Simulation summary

compound & symmetry & system & method & remark & result & expt. \\
\hline
L10 PtCo & #123 & - & PBEsol+SOC & - & density of states within about 0.2 eV of the Fermi level 1.157 states/eV per atom; largest spin moment on one atom 1.792 μB; largest orbital moment on one atom, in size 0.088 μB & ordered moment 1.7 μB (for Co, on a powder) \\
Pd6Ag3Ge & P21/m & - & r2SCAN & - & mean Bader charge (Pd) -0.15 e; mean Bader charge (Ag) 0.11 e; mean Bader charge (Ge) 0.58 e & - \\
ZnIn2SnAs4 & I-42m & - & r2SCAN+rVV10 & - & energy above hull 6 meV/atom; cohesive energy 3.13 eV/atom; density 5.58 g/cm³; formation energy with spin-orbit coupling -0.298 eV/atom & - \\
Mo$_{2}$Er$_{2}$C$_{3}$ & #12 & positive charge carriers (holes) & r2SCAN + spin-orbit coupling & The undoped crystal's own electrons and holes change the coefficient by 10 μV/K or more up to 10²¹ per cm³ at 300 K, up to 10²¹ at 600 K and up to 10²¹ at 900 K, and the second set's often at heavier doping and lower temperature too. Those values, of which some even have their sign reversed, hang on the overlap, and on giving electrons and holes the same relaxation time. r2SCAN can close a real gap & Seebeck coefficient at 300 K (doping 1e+18 per cm³) -10 μV/K; Seebeck coefficient at 300 K (doping 1e+19 per cm³) -10 μV/K; Seebeck coefficient at 300 K (doping 1e+20 per cm³) -10 μV/K; Seebeck coefficient at 300 K (doping 1e+21 per cm³) -2 μV/K & - \\